DFT results

We ran r²SCAN+rVV10 on the (101̄1) facet of ordered KHg₀.₅Cd₀.₅Sb [P6̄m2] (remark: perhaps lowered by a distortion) and found that its γ_surf is 0.45 J/m².
We ran r2SCAN on La₄B₄Cl₅ [C2/m] and found that its optical absorption per unit volume of a small spherical particle in water between 400 and 700 nm is 14 μm²/μm³ and its optical absorption per unit volume of a small spherical particle in water between 700 and 1350 nm is 11 μm²/μm³.
We ran r2SCAN on Au3Sn5Sb [P2/m] and found that its Fermi-level density of states is 0.32 per eV per atom.
We ran OFR2 on chalcopyrite AgGaS2 [I-42d] and found that its bulk elastic modulus is 73 GPa. As measured, AgGaS2 (I-42d) has a bulk modulus of 60 GPa (give or take 8, by high-pressure x-ray diffraction).
We ran r2SCAN on 1T-LiVS₂ and found that its V 3d projected DOS at the Fermi level (states/eV per V atom) is 0.33 and its S 3p projected DOS at the Fermi level (states/eV per S atom) is 0.052.
When TbB2 [P6/mmm] is calculated with r2SCAN, the R(450 nm) is 26 %, the R(550 nm) is 33 %, the R(633 nm) is 36 % and the R(650 nm) is 36 %.
We ran N12 on ordered Cd₀.₅Hg₀.₅Se₀.₅Te₀.₅ [Pm] (uniaxially strained by +1.6% along [001]) and found that its E_strained − E_unstrained is 0.898 meV/atom and its σ (uniaxial, tension positive) is 0.647 GPa.
We ran HSE06 on KCdSbCl6 [P312] (-3% biaxial strain in the (0001) plane, other dimensions held) (remark: without LO-TO splitting) and found that its ω_max(Γ) is 260 1/cm.
We ran r²SCAN+rVV10 shifted to the HSE06 gap on C₉H₁₃N₅O₅ [P2₁] and found that its RI at 589 nm (along b) is 1.56, its refractive index at 589 nm in a direction 46° from the a axis is 1.73 and its refractive index (589 nm, 24° from c) is 1.99.
When Ag₃NbTe₂S₂ [Cmm2] is calculated with r²SCAN+rVV10 and r²SCAN, the elastic stiffness C44 is 7.3 GPa, the elastic stiffness C55 is 6.0 GPa and the elastic stiffness C66 is 19.6 GPa.
We ran r²SCAN+rVV10 on CuVO(SeO₃)₂ [P2₁/c] and found that its exfoliation energy per unit area is 22.7 meV Å⁻², its exfoliation energy is 38 meV/atom, its ionization potential (IP) of the isolated layer is 5.14 eV and its monolayer EA is 4.72 eV.
We ran r²SCAN+rVV10 with HSE06 band edges on a rhombohedral TlSbTe₂(0001)/rhombohedral Bi₂Te₂S(0001) stack and found that its VBM of TlSbTe₂ relative to Bi₂Te₂S is 1.04 eV and its CBM of TlSbTe₂ relative to Bi₂Te₂S is 0.919 eV.
When Ca3MgZn [Cmcm] is calculated with r2SCAN, the V_zz(Mg) is -0.11 ×10²¹ V/m², the quadrupole asymmetry parameter for magnesium is 0.18, the magnitude of the Mg quadrupole coupling constant is 0.538 MHz, the highest zero-field quadrupole resonance frequency of the Mg nuclei is 0.160 MHz, the V_zz(Zn) is 0.51 ×10²¹ V/m² and the quadrupole asymmetry parameter for zinc is 0.07.
We ran r2SCAN on Ag₂Cr₃SbS₈ [R3̄m] (600 K) and found that its frequency at 50% cumulative lattice thermal conductivity for 100 nm grains is 55 1/cm and its frequency at 90% cumulative lattice thermal conductivity for 100 nm grains is 202 1/cm.
When SiOF2 [Pbcm] is calculated with HSE06, the computed smallest valence-to-conduction band separation at the same k-point is 8.57 eV and the computed SOC-corrected band gap is 8.57 eV.
When SmCu2Ge2 [I4/mmm] is calculated with r2SCAN, the bulk elastic modulus is 110 GPa.
We ran r2SCAN on SrAl₂As₂O₇ [R32] and found that its peak electromechanical coupling k² of the shear thickness mode is 3.9 %, its maximum clamped-film piezoelectric constant e_31,f is 0.47 C/m² and its maximum harvesting FOM (e_31,f)²/(ε_0ε_r) is 3.2 GPa.
When Ti₁₁Se₄ [C2/m] is calculated with r2SCAN, the Ti root mean square displacement (1D RMSD) at 0 K is 0.043 Å and the Se root mean square displacement (1D RMSD) at 0 K is 0.036 Å.
When BaYbAgS₃ [C2/m] is calculated with r2SCAN, the mean atomic volume is 24.3 Å3/atom.
When PuPtGe [Imm2] is calculated with r2SCAN, the Pt–Ge nearest-neighbor distance is 2.56 Å, the Pu–Pt nearest-neighbor distance is 3.02 Å and the Pu–Ge nearest-neighbor distance is 3.04 Å.
We ran r²SCAN+rVV10 on cubic VTc(110) grown on hexagonal La₁₀Si₈O₃(101̄0) and found that its work per unit area to separate the interface into two free surfaces is 2.99 J/m², its minimum interfacial distance is 2.37 Å and its ΔΦ (VTc relative to La₁₀Si₈O₃) is 1.83 eV.
When HfZr₂NiCu₂Al₃ [Amm2] is calculated with r2SCAN, the bare intraband plasma frequency ħω_p is 2.44 eV, the minimum unscreened plasma energy over polarizations is 1.61 eV, the ħω of the lowest plasmon is 15.80 eV, the absorptance averaged over the solar spectrum in the opaque limit is 43 %, the daylight transmission at 10 nm thickness is 23 % and the spectral width of the hyperbolic regime is 0.00 eV.
When CaLaAlO4 [I4mm] (at 600 K) is calculated with r2SCAN, the phonon thermal conductivity is 3.7 W m-1 K-1, the κ_lat without phonon-isotope scattering is 3.7 W m-1 K-1, the phonon thermal conductivity for a grain size of 100 nm is 3.2 W m-1 K-1, the thermal diffusivity α (lattice only) is 1.2 mm²/s, the C_V per unit volume is 3.19 MJ/(m³ K) and the heat-capacity-weighted anharmonic linewidth-to-frequency ratio in percent is 7.3.
When TiPt₂Cu [I4/mmm] is calculated with r2SCAN, the bare intraband plasma frequency ħω_p is 4.83 eV, the minimum unscreened plasma energy over polarizations is 3.96 eV, the ħω of the lowest plasmon is 20.72 eV, the absorptance averaged over the solar spectrum in the opaque limit is 43 %, the daylight transmission at 10 nm thickness is 14 % and the spectral width of the hyperbolic regime is 0.22 eV.